Calculated properties

Mn5VO8 (C2/m) was studied in r2SCAN+U, where its effective valence band density of states (300 K) equals 8.9e+19 per cm³, its energy separation to the next valence band of the same spin equals 0.08 eV and its separation of the valence-band edges of the two spin channels equals 0.08 eV.

Within r2SCAN meta-GGA, monoclinic Y6SbAs2S3 (C2/m) (remark: metallic, and in good metals electrons carry most of the heat) is found to have a B/G of 1.53, a longitudinal sound velocity of 5.45 km/s, a transverse sound velocity of 3.22 km/s, an average sound velocity of 3.57 km/s, a Debye temperature (ΘD) of 370 K and a minimum phonon thermal conductivity of 0.80 W m-1 K-1.

orthorhombic YRhZn (Pnma) was studied in r2SCAN meta-GGA, where its nearest-neighbour Rh–Zn distance equals 2.60 Å and its nearest-neighbour Y–Rh distance equals 2.90 Å.

monoclinic BiSeBr (P2_1/m) (strained +3.38% in shear between [010] and [100]) was studied in r2SCAN-L, where its theoretical Eg (direct) equals 1.855 eV. Experimentally, BiSeBr (Pnma) has a smallest direct gap of 1.54 eV (film, room-temperature photoluminescence peak).

tetragonal AuCuGa2Se4 (I-4) was studied in HSE06 hybrid DFT, where its enthalpy of formation equals -0.5 eV atom⁻¹.

cubic Fe3CoN (Pm-3m) was studied in r2SCAN meta-GGA, where its maximum local magnetic moment equals 2.54 Bohr magnetons, its magnetization equals 2.16 T, its modulus of the electron spin polarization P(EF) equals 83 % and its FM stabilisation energy against the most favourable competing order equals 94 meV per magnetic atom.

The point defect Ca_Yb (9-fold site) in orthorhombic Yb5Ag3 (Fmmm) (1 out of 20) was studied in SOGGA11 (remark: doubtful: it includes the strain energy of another functional's geometry), where its substitutional energy equals 0.0 eV.

Within r2SCAN+rVV10, ZrH2I6 (C2/c) is found to have an average Bader charge of Zr of 2.00 e, an average Bader charge of H of -0.02 e and an average Bader charge of I of -0.33 e.